Calculated properties

compound	symmetry	case	functional	V/N [A^3/atom]	experimental value
barium magnesium antimonide (BaMg2Sb2)	No. 164	-	LDA	30.7	volume 31.92 Å³/atom (diffraction)
bismuth rhodium selenide (BiRhSe)	No. 198	-	r2SCAN+rVV10	21.0	-
rubidium hydride (RbH)	No. 194	-	r²SCAN	33.0	RbH (Fm-3m): volume 27.35 Å³/atom (298 K, diffraction)
ordered In0.5Al0.5P	No. 156	-	PBEsol	22.8	-
zirconium nickel silicide (ZrNi2Si2)	No. 69	-	PBEsol	13.4	ZrNi2Si2 (I4/mmm): volume 13.61 Å³/atom (diffraction)
scandium gallium nitride (Sc2GaN3)	No. 139	-	PET-OMAD-S (machine-learned potential)	10.7	-
galena (PbS)	-	at p = 1.5 GPa	SevenNet-0 (machine-learned potential)	26.4	PbS (Fm-3m) at ambient pressure: volume 25.98 Å³/atom (200 K, diffraction)
lithium nickel iron oxide (Li3NiFe3O8)	No. 166	-	r2SCAN+U	9.5	-